Computed values

cadmium iodide (space group Pmma) by HSE => calculated minimum direct band gap 2.69 eV; vs experiment: CdI2 (P63mc): smallest direct gap = 3.8 eV (at an unstated temperature, by optical reflectivity, on a single crystal)
potassium hexaiodotechnetate(IV) (space group P2₁/c) by r2SCAN+rVV10 => maximum altermagnetic splitting ΔE_max 0.11 eV, avg. altermagnetic splitting ΔE_avg 0.015 eV, energy gain of the most stable altermagnetic configuration over the lowest non-altermagnetic one 0.7 meV per magnetic atom
AgScS₂ (space group I4₁md) by r²SCAN => calculated density 4.58 g cm⁻³, signed distance to the hull of all other phases (positive above) 47 meV per atom, cohesive energy 4.58 eV/atom
Na₂CaPbO₄ (space group P2/c) by GGA-PBE => net magnetic moment μ 0.00 μ_B/atom
potassium iodate (space group R3̄) by r²SCAN => calculated minimum direct band gap 4.72 eV; vs experiment: KIO3 (P1): optical gap = 4.02 eV (single crystal, 298 K, optical absorption edge)
rutile tin dioxide, +3.6% biaxial (001) strain at constant perpendicular cell length by rigid-ion Morse (force field) (remark: without LO-TO splitting) => ω_max(Γ) 761 cm-1; vs experiment: unstrained SnO2 (rutile, P42/mnm): highest zone-centre phonon = 776 cm⁻¹ (single crystal, B2g, Raman)
Lu₂CI₂ (space group P3̄m1) by r²SCAN => r2SCAN-calculated ε_inf 7.80
AgPtO₃ (space group Fd3̄m) by r²SCAN => volume per atom 12.6 Å³/atom